We ran GFN1-xTB (tight binding) on VN (vanadium nitride) [P6_3/mmc, No. 194] ((0001)-plane biaxial strain: -3%) and found that its min. optical phonon freq. at Γ (imag. as negative) is 135.3 cm⁻¹.
We ran PBEsol on TiVB2 [P4/mmm, No. 123] and found that its min. optical phonon freq. at Γ (imag. as negative) is 240.2 cm⁻¹, its ρph(300 K) in the ab plane is 7.266 μΩ cm, its phonon-induced electrical resistivity in the c direction at 300 K is 7.430 μΩ cm, its EPC constant λ is 0.296 and its electron mean free path λ (300 K) is 12.38 nm.
When InScN2 [P3m1] is calculated with PET-MAD-S 1.6 (machine-learned potential), the min. optical phonon freq. at Γ (imag. as negative) is 128.4 cm⁻¹.
When HfTiNbN3 [I4mm, No. 107] is calculated with PET-MAD-S 1.6 (machine-learned potential), the min. optical phonon freq. at Γ (imag. as negative) is 105.2 cm⁻¹.
We ran PBEsol on cubic barium fluoride (pressurized to 7.5 GPa) and found that its min. optical phonon freq. at Γ (imag. as negative) is 234.6 cm⁻¹, its average κL at 300 K is 20.88 W/m·K and its direction-averaged lattice contribution to the thermal conductivity at 300 K with every element isotopically pure is 21.04 W/m·K. When BaF2 (Fm-3m) at ambient pressure is measured, the thermal conductivity is 0.109 W/(cm K) (single crystal, 305 K).
We ran LDA on Ta2WRu [P4/mmm, No. 123] and found that its min. optical phonon freq. at Γ (imag. as negative) is 101.0 cm⁻¹.
We ran SevenNet-l3i5 (machine-learned potential) on Mg2Si (magnesium silicide) [Fm-3m, No. 225] ((001)-plane biaxial strain: -1.5%) and found that its min. optical phonon freq. at Γ (imag. as negative) is 194.1 cm⁻¹.
When KNbO3 [Amm2] (+2% uniaxial strain along [100], other dimensions held) is calculated with PBE, the min. optical phonon freq. at Γ (imag. as negative) is -205.7 cm⁻¹ and the relative permittivity εr (electronic contribution, averaged over directions) is 5.200. Experiment gives unstrained KNbO3 (Amm2) an electronic permittivity of 4.69.
We ran PET-OMAD-S (machine-learned potential) on MoZr2C2N [P3m1, No. 156] and found that its min. optical phonon freq. at Γ (imag. as negative) is 127.5 cm⁻¹.
When TaNbCN [P3m1, No. 156] is calculated with MACE-MPA-0 (machine-learned potential), the min. optical phonon freq. at Γ (imag. as negative) is 106.2 cm⁻¹.
When half-Heusler ScNiSb [F-43m, No. 216] ((001)-plane biaxial strain: +1.5%) is calculated with PBEsol, the min. optical phonon freq. at Γ (imag. as negative) is 194.3 cm⁻¹, the average κL at 300 K is 12.53 W/m·K, the κL perpendicular to c at 300 K is 12.12 W/m·K, the lattice thermal conductivity parallel to c (300 K) is 13.35 W/m·K and the direction-averaged lattice contribution to the thermal conductivity at 300 K with every element isotopically pure is 12.92 W/m·K. Experiment gives unstrained ScNiSb (F-43m) a thermal conductivity of 8.1 W/(m K) (295 K, measured total).
We ran PBEsol on AlBP2 [P-4m2, No. 115] (pressurized to 10 GPa) and found that its min. optical phonon freq. at Γ (imag. as negative) is 151.7 cm⁻¹, its average κL at 300 K is 97.12 W/m·K, its κL perpendicular to c at 300 K is 107.9 W/m·K, its lattice thermal conductivity parallel to c (300 K) is 75.59 W/m·K and its direction-averaged lattice contribution to the thermal conductivity at 300 K with every element isotopically pure is 98.31 W/m·K.
We ran SevenNet-l3i5 (machine-learned potential) on ZrMoN2 [P-6m2, No. 187] and found that its min. optical phonon freq. at Γ (imag. as negative) is 152.4 cm⁻¹.
When a nanosheet of WMoS2Se2 is calculated with rev-vdW-DF2, the min. optical phonon freq. at Γ (imag. as negative) is 115.1 cm⁻¹.
When rock salt lead selenide [Fm-3m, No. 225] ((001)-plane biaxial strain: -1.6%) is calculated with PBEsol, the min. optical phonon freq. at Γ (imag. as negative) is 49.20 cm⁻¹.
When MgInAlO4 [R3m] is calculated with PBEsol, the min. optical phonon freq. at Γ (imag. as negative) is 117.6 cm⁻¹, the average κL at 300 K is 22.90 W/m·K, the κL perpendicular to c at 300 K is 26.09 W/m·K, the lattice thermal conductivity parallel to c (300 K) is 16.51 W/m·K, the direction-averaged lattice contribution to the thermal conductivity at 300 K with every element isotopically pure is 23.04 W/m·K and the relative permittivity εr (electronic contribution, averaged over directions) is 3.642.
When CsSnAs [P6_3mc, No. 186] is calculated with PBEsol, the min. optical phonon freq. at Γ (imag. as negative) is 35.37 cm⁻¹.
When Al2AsSb [P-4m2, No. 115] ((001)-plane biaxial strain: +1%) is calculated with PBEsol, the min. optical phonon freq. at Γ (imag. as negative) is 75.78 cm⁻¹.
When ScAlN2 [P3m1] is calculated with SevenNet-l3i5 (machine-learned potential), the min. optical phonon freq. at Γ (imag. as negative) is 189.3 cm⁻¹.
When rhombohedral aluminum carbide (uniaxial strain ε = +0.75% along [0001]) is calculated with PBEsol, the min. optical phonon freq. at Γ (imag. as negative) is 166.8 cm⁻¹, the average κL at 300 K is 25.47 W/m·K, the κL perpendicular to c at 300 K is 26.45 W/m·K, the lattice thermal conductivity parallel to c (300 K) is 23.51 W/m·K and the direction-averaged lattice contribution to the thermal conductivity at 300 K with every element isotopically pure is 25.52 W/m·K.
We ran PBEsol on B4 magnesium selenide and found that its min. optical phonon freq. at Γ (imag. as negative) is 53.81 cm⁻¹, its average κL at 300 K is 16.52 W/m·K, its κL perpendicular to c at 300 K is 15.34 W/m·K, its lattice thermal conductivity parallel to c (300 K) is 18.89 W/m·K and its direction-averaged lattice contribution to the thermal conductivity at 300 K with every element isotopically pure is 17.66 W/m·K.
When hexagonal close-packed titanium ((0001)-plane biaxial strain: -0.8%) is calculated with r2SCAN, the min. optical phonon freq. at Γ (imag. as negative) is 145.8 cm⁻¹, the ρph(300 K) in the ab plane is 44.57 μΩ cm, the phonon-induced electrical resistivity in the c direction at 300 K is 42.27 μΩ cm, the EPC constant λ is 0.522 and the electron mean free path λ (300 K) is 3.087 nm. Experiment gives unstrained Ti (P63/mmc) an electron–phonon coupling constant of 0.38 (empirical, from tunnelling, Tc and specific heat). Experiment gives unstrained Ti (hexagonal, P63/mmc) a resistivity of 48 μΩ cm (single crystal, along c, 298 K). Experiment gives unstrained Ti (α, hexagonal close-packed, P63/mmc) a resistivity of 45.35 μΩ cm (single crystal, in the basal plane, 298 K).
We ran LDA on BiSb (bismuth antimonide) [R3m, No. 160] (uniaxial strain ε = +3% along [0001]) and found that its min. optical phonon freq. at Γ (imag. as negative) is 93.15 cm⁻¹.
When ZrPtGe [F-43m, No. 216] (uniaxial strain ε = -3% along [110]) is calculated with SevenNet-l3i5 (machine-learned potential), the min. optical phonon freq. at Γ (imag. as negative) is 167.4 cm⁻¹.
We ran PBEsol on LaCu2 [P6/mmm, No. 191] (pressurized to 10 GPa) and found that its min. optical phonon freq. at Γ (imag. as negative) is 129.8 cm⁻¹.
When Sn2GeSe6 [C2/m] is calculated with PBE+D3(BJ), the min. optical phonon freq. at Γ (imag. as negative) is 46.09 cm⁻¹.
When PbZnSe2 [P-4m2, No. 115] is calculated with PET-MAD-S 1.6 (machine-learned potential), the min. optical phonon freq. at Γ (imag. as negative) is 35.98 cm⁻¹.
We ran PBEsol on cubic strontium fluoride [Fm-3m, No. 225] ((001)-plane biaxial strain: -2.4%) and found that its min. optical phonon freq. at Γ (imag. as negative) is 231.6 cm⁻¹, its average κL at 300 K is 11.86 W/m·K, its κL perpendicular to c at 300 K is 11.93 W/m·K, its lattice thermal conductivity parallel to c (300 K) is 11.72 W/m·K and its direction-averaged lattice contribution to the thermal conductivity at 300 K with every element isotopically pure is 11.88 W/m·K. In the lab, unstrained SrF2 (Fm-3m) shows a thermal conductivity of 8.07 W/(m K) (single crystal, 300 K). In the lab, unstrained SrF2 (cubic, Fm-3m) shows a thermal conductivity of 8.3 W/(m K) (single crystal, 300 K).
We ran vdW-DF-cx on CaF2-type cobalt disilicide (pressurized to 5 GPa) and found that its min. optical phonon freq. at Γ (imag. as negative) is 361.6 cm⁻¹.
We ran PBEsol on In (indium) [Cmce, No. 64] and found that its min. optical phonon freq. at Γ (imag. as negative) is 48.42 cm⁻¹, its EPC constant λ is 0.408 and its electron mean free path λ (300 K) is 12.85 nm. In experiments on In (I4/mmm), the electron–phonon coupling constant is 0.805 (inversion of superconducting tunnelling spectra).
We ran PBEsol on MgZnO2 [R-3m, No. 166] ((0001)-plane biaxial strain: +2.4%) and found that its min. optical phonon freq. at Γ (imag. as negative) is 153.3 cm⁻¹.
When BeZnS2 [P-4m2, No. 115] is calculated with PBE, the min. optical phonon freq. at Γ (imag. as negative) is 145.8 cm⁻¹, the relative permittivity εr (electronic contribution, averaged over directions) is 5.592, the directionally averaged long-wavelength refractive index is 2.365 and the refractive index difference ne − no is 0.027.